Simulation summary

Formula, Space group, Functional, Remark, Result, experiment
B2 TiCo, Pm-3m, LAK, -, isotropic shear modulus 92.9 GPa; isotropic Young's modulus 228 GPa; isotropic Poisson's ratio 0.229; elastic constant C11 259 GPa; elastic constant C12 81.6 GPa; elastic constant C13 81.6 GPa, "shear modulus = 54 GPa, Young's modulus = 143 GPa, C11 = 203 GPa (rectangular parallelepiped resonance), C12 = 129 GPa (rectangular parallelepiped resonance)"
WSi glass (atomic ratio W:Si = 65:35), -, r²SCAN, a learned potential made the glass; this method failed its lab check, total thermal conductivity (100 K) 1.83 W/(m K); total thermal conductivity (150 K) 2.58 W/(m K); total thermal conductivity (200 K) 3.29 W/(m K); total thermal conductivity (250 K) 3.99 W/(m K); total thermal conductivity (400 K) 6.08 W/(m K); total thermal conductivity (500 K) 7.50 W/(m K), -
monoclinic Cu3Ni2Pt2, "C2/m, monoclinic", r²SCAN, -, shear modulus 70.9 GPa; Young's modulus 190 GPa; Poisson ratio 0.34; density 13.3 g/cm³; hydrostatic bulk modulus 202 GPa; universal anisotropy index 0.93, -
CsYCr2O8, P-3m1, r²SCAN, -, field gradient Vzz (Cs) -3.18 ×10²¹ V/m²; field gradient's asymmetry (Cs) 0.00; quadrupole coupling size (Cs) 0.264 MHz; highest NQR line (Cs) 0.057 MHz; field gradient Vzz (Y) -3.69 ×10²¹ V/m²; field gradient's asymmetry (Y) 0.00, -